crystal, symmetry, system, expt., method, remark, result
LaCu3Ga2, Cmmm, -, -, r2SCAN, -, electronic DOS at the Fermi energy 0.39 per eV per atom
LiAg2Al, Fm-3m, -, a = 6.316 Å (diffraction), r2SCAN, -, density ρ 6.677 g/cm3; average nearest-neighbor distance ⟨d_NN⟩ 2.722 Å; lattice constant a 6.286 Å; average of the 8 shortest interatomic distances from the Li site 2.722 Å
Sr₆IrPd, C2/m, -, -, r²SCAN+rVV10, -, compression modulus 18 GPa
NbIrCuIn, F4̄3m, -, -, r2SCAN, -, mean atoms-in-molecules (AIM) charge on Nb 1.28 e; mean atoms-in-molecules (AIM) charge on Ir -1.58 e; mean atoms-in-molecules (AIM) charge on Cu -0.16 e; mean atoms-in-molecules (AIM) charge on In 0.46 e
Cr₂AlC MAX phase, P6₃/mmc, dilute Rh dopant, -, r2SCAN, it replaces Al; with a chemical potential of -0.51 eV for the replaced atom, solution energy E_sol (elemental solute reference) -0.20 eV
Ba₂NiRuO₆, R3̄m, -, -, r²SCAN+U, -, electronic DOS at the Fermi energy 0.64 per eV per atom
MoSSe/PtSSe heterobilayer, -, -, -, r²SCAN+rVV10 with HSE06 band edges, this method failed a lab check: barrier for holes, VBM of PtSSe relative to MoSSe -0.388 eV
Sc₂TiN₃, Immm, -, -, HSE06, -, minimum optical phonon frequency ω_min at the Γ point (imaginary modes negative) 230.4 1/cm
V3Cr3Sb2, R32, at 10 GPa, -, HSE06, -, calculated band gap E_g 0.00 eV
MgCd₂HgS₄, P3m1, -, -, PBEsol+D3, -, electron effective mass 0.12 m0
Ra₂CeUO₆, Fm3̄m, -, -, r²SCAN+U, -, mean atoms-in-molecules (AIM) charge on Ra 1.62 e; mean atoms-in-molecules (AIM) charge on Ce 2.08 e; mean atoms-in-molecules (AIM) charge on U 2.76 e; mean atoms-in-molecules (AIM) charge on O -1.35 e
Na₃WO₃F₃, R3, -, -, Hartree-Fock, -, minimum optical phonon frequency ω_min at the Γ point (imaginary modes negative) 128.4 1/cm
C₁₂H₉BrN₂O₂S, P1̄, -, -, r²SCAN+rVV10, -, mean atoms-in-molecules (AIM) charge on C 0.08 e; mean atoms-in-molecules (AIM) charge on H 0.17 e; mean atoms-in-molecules (AIM) charge on O -1.39 e; mean atoms-in-molecules (AIM) charge on N -1.40 e; mean atoms-in-molecules (AIM) charge on S 3.17 e; mean atoms-in-molecules (AIM) charge on Br -0.11 e
Zr₃SnO₈, I4̄2m, -, -, an optimally tuned hybrid (PBE-based), -, tuned short-range exact-exchange admixture 23.7 %; Wannier function spread (tuning orbital) 1.54 Å²
Ta₆AlSb(111) slab, Pm3̄, -, -, PBEsol, -, surface energy 2.15 J m⁻²
MgScRhPt, P42/mmc, -, -, HSE12s, -, density of electronic states g(E) within roughly 0.4 eV on either side of the Fermi level 0.238 states/eV per atom